sodium thulium indium selenide Na3Tm2InSe6 in C2/m, substitutional magnesium on the sodium site, site 4g at 0 0.33 0, in the growth that favours it most
functional: r2SCAN+rVV10 with HSE06 band edges
formation energy (E_F = E_g/2): 0.12 eV

indium manganese vanadium chloride InMnVCl6 in P312
functional: DFT (LDA)
remark: doubtful: it relaxed to a cell whose proportions differ from the given one's by over 8%
magnetic moment per atom: 0.78 Bohr magnetons per atom

Dy3Au4Zn2 intermetallic in Amm2
functional: r2SCAN+rVV10
remark: 4f moments left out
magnetic moment per atom: 0.00 Bohr magnetons per atom

In4As3P in P-43m, vacancy on the arsenic sublattice, in the growth that favours it most
functional: r2SCAN+rVV10 with HSE06 band edges
remark: further charges may be stable
defect formation energy of the +3 charge state for E_F at the valence band edge: 1.67 eV
defect formation energy of the +2 charge state for E_F at the valence band edge: 1.82 eV
defect formation energy of the +1 charge state for E_F at the valence band edge: 1.53 eV
defect formation energy of the -1 charge state for E_F at the valence band edge: 2.66 eV
defect formation energy of the -2 charge state for E_F at the valence band edge: 4.23 eV

WC-type molybdenum mononitride
functional: DFT-r2SCAN
shear modulus μ: 180 GPa
tensile modulus: 465 GPa
measured: MoN (P63mc): shear modulus = 190 GPa (ultrasonic sound velocities)

barium titanium niobium oxide Ba2TiNbO6 in Fm-3m
functional: DFT-HSE06
maximum absolute site-projected moment within Ti spheres: 0.37 μB
maximum absolute site-projected moment within Nb spheres: 0.24 μB

Ba3Y4O9 in R32
functional: DFT-r2SCAN
powder SHG coefficient: 0.28 pm/V
max. d_SHG (all polarizations parallel): 0.41 pm/V
Miller's delta: 0.011 pm/V

ZrNiGe2 in P4/nmm, neutral Zr vacancy, 32-atom cell
functional: SG4
average DOS within approximately ±0.4 eV of the Fermi level: 0.629 states/eV per atom

zirconium ruthenium platinum silicide Zr2Ru3PtSi3 in Amm2
functional: DFT-PBEsol
Debye temperature from elastic wave velocities: 415.5 K

Y3Ni2Cu9 in Immm
functional: r2SCAN, from the optical spectrum
Drude plasma energy ħω_p: 3.81 eV

CrO3 (chromium(VI) oxide) in P21/c
functional: r2SCAN+rVV10
Cr 3d electron count per atom (filled states): 3.9
mean energy of the filled chromium 3d states measured from the valence band edge: -3.42 eV
O 2p electron count per atom (filled states): 4.5
mean energy of the filled oxygen 2p states measured from the valence band edge: -2.07 eV

europium tantalum sulfide EuTa2S6 in I4/mmm
functional: DFT-r2SCAN
remark: the magnetic order is undecided
maximum on-site magnetic moment: 6.65 μB
magnetisation μ_0M: 0.33 T
magnitude of the spin polarization at the Fermi level: 74 %
E(lowest non-FM order) − E(FM): 0.0 meV per magnetic atom